| Compound | Symmetry | System | measured | Method | Result |
|---|---|---|---|---|---|
| hcp Mg | P63/mmc | at 0.5 GPa | Mg (P63/mmc) at ambient pressure: Grüneisen parameter 1.5, standard entropy 32.51 J/(mol K) (298 K); Mg (hcp, P63/mmc) at ambient pressure: linear thermal expansion coefficient 26.1 10⁻⁶/K (293 to 373 K), linear thermal expansion coefficient 26.1 10⁻⁶/K (single crystal, in the basal plane, 293 to 373 K, direct dilatometry), heat capacity 24.8 J/(mol K) (293 K) | PBEsol | lowest optical phonon at the zone centre (negative if imaginary) 128.5 cm⁻¹; mean linear thermal expansion coefficient at 300 K 21.63 10⁻⁶/K; thermal expansion coefficient across the c axis at 300 K 19.50 10⁻⁶/K; mean Grüneisen parameter at 300 K 1.465; heat capacity at constant pressure at 300 K 24.37 J/(mol K); entropy at 298.15 K 31.07 J/(mol K) |
| Heusler InAg2Pr | - | - | - | PBEsol, harmonic, at constant volume | harmonic heat capacity at 298 K by PBEsol 98.0 J/(mol K) |
| ordered GaP$_{0.5}$As$_{0.5}$ | #156 | - | - | PBEsol | entropy at 298.15 K 59.72 J/(mol K) |
| NaCl-type BaS | - | at 1.5 GPa | BaS (B1, rock salt, Fm-3m) at ambient pressure: refractive index 2.155 (at 589 nm); BaS (Fm-3m) at ambient pressure: heat capacity 49.4 J/(mol K) (298.15 K, evaluated compilation); BaS (cubic, Fm-3m) at ambient pressure: linear thermal expansion coefficient 12 10⁻⁶/K (298 to 1273 K), standard entropy 78.2 J/(mol K) (298 K); BaS (rock-salt, Fm-3m) at ambient pressure: electronic permittivity 4.64 | PBEsol | mean electronic relative permittivity 5.088; mean linear thermal expansion coefficient at 300 K 10.67 10⁻⁶/K; mean Grüneisen parameter at 300 K 1.321; heat capacity at constant pressure at 300 K 48.52 J/(mol K); entropy at 298.15 K 77.04 J/(mol K); long-wavelength refractive index (mean over directions) 2.256 |
| K$_3$Bi | #194 | temperature: 300 | volume 45.17 Å³/atom (diffraction), standard entropy 198 J/(mol K) (298 K) | PET-OMAD, anharmonic (SCPH), at 300 K (on a structure that the potential relaxed and DFT didn't) | volume at 300 K by SCPH in a learned potential 45.54 Å³ per atom; vibrational entropy at 300 K by SCPH in a learned potential 214.4 J/(mol K) |
| reidite (ZrSiO4) | I41/a | - | ZrSiO4 (I41/amd): heat capacity 98.659 J/(mol K) (single crystal, 298.15 K); ZrSiO4 (zircon, I41/amd): linear thermal expansion coefficient 4.2 10⁻⁶/K (293 to 1273 K), Grüneisen parameter 0.89 (from thermal expansion, bulk modulus and specific heat, from elastic constants), standard entropy 20.2 cal/(mol K) (298 K) | PET-OMAD-S (machine-learned potential) | lowest optical phonon at the zone centre (negative if imaginary) 192.9 cm⁻¹; mean linear thermal expansion coefficient at 300 K 4.655 10⁻⁶/K; mean Grüneisen parameter at 300 K 1.139; heat capacity at constant pressure at 300 K 100.98 J/(mol K); entropy at 298.15 K 80.46 J/(mol K) |
| NaLiV$_2$O$_6$ | #5 | - | - | PET-MAD, harmonic (on a structure that the potential relaxed and DFT didn't) | ratio of the lowest phonon gap's upper edge to its lower (1 if there is no gap) by a learned potential 1.1; zero-point energy by a learned potential 69.9 meV per atom; vibrational entropy at 298 K by a learned potential 214 J/(mol K); harmonic heat capacity at 298 K by a learned potential 187 J/(mol K) |
| Cd$_3$Se$_2$Te | #164 | - | - | PET-OMAD-S (machine-learned potential) | lowest optical phonon at the zone centre (negative if imaginary) 41.78 cm⁻¹; mean linear thermal expansion coefficient at 300 K 21.78 10⁻⁶/K; mean Grüneisen parameter at 300 K 2.370; heat capacity at constant pressure at 300 K 153.84 J/(mol K); entropy at 298.15 K 287.22 J/(mol K) |
| AlH3 | R-3c | at 6 GPa | AlH3 (hexagonal, R-3c) at ambient pressure: heat capacity 9.61 cal/(mol K) (298.15 K, calorimetry) | PET-OMAD-S (machine-learned potential) | lowest optical phonon at the zone centre (negative if imaginary) 262.0 cm⁻¹; mean linear thermal expansion coefficient at 300 K 7.365 10⁻⁶/K; thermal expansion coefficient across the c axis at 300 K 8.198 10⁻⁶/K; thermal expansion coefficient along the c axis at 300 K 5.700 10⁻⁶/K; mean Grüneisen parameter at 300 K 0.609; heat capacity at constant pressure at 300 K 39.028 J/(mol K) |
| MoAlB MAB phase | Cmcm | - | Sommerfeld coefficient 1.941 mJ/(mol K²) (from the low-temperature heat capacity, on a polycrystal) | r2SCAN with the coupling to phonons | Sommerfeld coefficient γ in r2SCAN 1.96 mJ/(mol K²) |
| Ba$_3$Al$_2$As$_4$ | #62 | - | - | a learned potential, harmonic, at constant volume, on a structure that the potential relaxed and DFT didn't | harmonic heat capacity at 298 K by a learned potential 211.5 J/(mol K) |
| HoPd2In | Fm-3m | - | - | r2SCAN, quasi-harmonic to first order, at constant pressure, with the electrons' part, if any | heat capacity at constant pressure at 300 K by r2SCAN 102.8 J/(mol K) |
| TiTaCN | P4/mmm | - | - | PBEsol | entropy at 298.15 K 72.56 J/(mol K) |
| B1 CsBr | - | - | CsBr (CsCl structure, Pm-3m): Grüneisen parameter 2 (high-temperature limit); CsBr (Pm-3m): linear thermal expansion coefficient 46 10⁻⁶/K, standard entropy 117 J/(mol K) (298 K); CsBr (cubic, Pm-3m): heat capacity 51.76 J/(mol K) | PET-OMAD-S (machine-learned potential) | mean linear thermal expansion coefficient at 300 K 39.59 10⁻⁶/K; mean Grüneisen parameter at 300 K 1.610; heat capacity at constant pressure at 300 K 52.38 J/(mol K); entropy at 298.15 K 117.90 J/(mol K) |
| RbMgSb | P4/nmm | temperature: 300 | - | PET-MAD, anharmonic (SCPH), at 300 K, on a structure that the potential relaxed and DFT didn't | volume at 300 K by SCPH in a learned potential 34.48 Å³ per atom; vibrational entropy at 300 K by SCPH in a learned potential 126.3 J/(mol K) |
| SrB$_6$ | #221 | - | linear thermal expansion coefficient 6.7 10⁻⁶/K (CaB6 type) | PET-OMAD-S (machine-learned potential) | lowest optical phonon at the zone centre (negative if imaginary) 209.1 cm⁻¹; mean linear thermal expansion coefficient at 300 K 5.518 10⁻⁶/K; mean Grüneisen parameter at 300 K 0.995; heat capacity at constant pressure at 300 K 97.37 J/(mol K); entropy at 298.15 K 78.26 J/(mol K) |